DFT results

compound & symmetry & system & functional & volume [Å³ per atom] & lab value \\
\hline
Cu2GaAlSe4 (copper gallium aluminum selenide) & I-4, tetragonal & - & HSE06+D3 & 21.1 & - \\
Ag2PdO2 & Immm & - & r2SCAN+D3 & 13.3 & volume 13.56 Å³/atom (diffraction) \\
germanium(IV) sulfide & I-42d, tetragonal & ε_biax = -1.2% in the (110) plane & GGA-PBEsol & 23.2 & unstrained GeS2 (I-42d): volume 22.88 Å³/atom (diffraction) \\
AgSbH2F8 & P-1 & - & r2SCAN+rVV10 & 12.5 & - \\
digallium pentatelluride & C2/c, monoclinic & - & rVV10 & 33.1 & - \\
Yb-Pt-Sn compound YbPtSn & P-62m, hexagonal & - & r²SCAN & 21.5 & - \\
Ti6Ir5Ge (titanium iridium germanide) & C2/m, monoclinic & - & r²SCAN & 14.9 & - \\
K3Nd2ErO6 & C2/m & - & r²SCAN & 17.0 & - \\